- tetragonal Al2Gd3 in #136: DFT (r2SCAN) mean atomic volume 26.5 Å^3/atom
- triclinic Ir2PdSr4O9 in #1: DFT (r2SCAN) energy separation between the two highest valence bands 0.01 eV
- Ag5AuF8 in I-4: r2SCAN + SOC VB spin splitting 13 meV, spin-splitting parameter α of the valence band 0.09 eV Å, spin splitting ΔCB 0.00 meV
- tetragonal Al3Co4Sc in #123: DFT (r2SCAN) magnetic moment per atom 0.00 μ_B/atom
- PuCoC2 in Amm2, +0.75% biaxial strain in the (001) plane: DFT (PBEsol) a 3.585 angstrom, lattice constant b 4.522 angstrom, length of lattice vector c 5.828 angstrom, theoretical density 11.50 g cm⁻³, ⟨dNN⟩ 1.834 angstrom, shortest Pu–neighbor distance in the first coordination shell 2.611 angstrom
- Ca4LaO(BO3)3 in Cm: revPBE+D3 C33 148 GPa, C44 29.6 GPa, C66 45.3 GPa
- a-Si0.91Mg0.09O0.244N1.111: DFT (r2SCAN) (remark: a learned potential made the glass) total dielectric constant (electronic + ionic) 8.349
- LaAu3Sn in Cmcm: DFT (r2SCAN) heat of formation -0.60 eV per atom
- monoclinic TaMgLaCaO6 in #7: r2SCAN+U, scaled to measurement r²SCAN+U emission energy Eem of Mn²⁺ 1.59 eV
- triclinic ScNiBaSe3 in #2: r2SCAN+rVV10 mean atomic volume 24.5 Å^3/atom
- tetragonal AlGaLu3N5 in #107: DFT (r2SCAN) wavenumber of the lowest-lying optical phonon at the Brillouin zone centre (negative if imaginary) -245.5 cm^-1
- orthorhombic Sn6Cu6Ca in #71: DFT (r2SCAN) bare intraband plasma frequency ħω_p 4.90 eV, minimum unscreened ħω_p over polarizations 3.94 eV, ħω of the lowest plasmon 13.84 eV, negative of the ratio of the real to the imaginary part of the permittivity at 633 nm 0.53, solar absorptivity of the opaque material 28 %, visible light transmittance of a 10 nm film 15 %
- triclinic C12H12CdI2N6 in #2: r2SCAN+rVV10 ratio of bulk modulus to shear modulus 2.57, compressional wave velocity 3.06 km s⁻¹, speed of sound (transverse waves) 1.55 km s⁻¹, average elastic wave velocity vm 1.74 km s⁻¹, Debye temperature 227 K, κph,min 0.66 W/(m K)
- orthorhombic AgNiBa4O8 in #65: DFT (r2SCAN) DOS near EF (about ±0.4 eV) 0.615 states/eV per atom, spin polarisation near the Fermi level -27.45 %, maximum local spin moment 0.265 μB
- tetragonal Be4B in #129: PBE0 a 3.338 angstrom, length of lattice vector c 7.005 angstrom [experiment: a = 3.369, c = 7.05 Å (diffraction)]
- hexagonal ordered Hf0.5Zr0.5As0.5P0.5 in #187: DFT (r2SCAN) heat of formation -1.43 eV per atom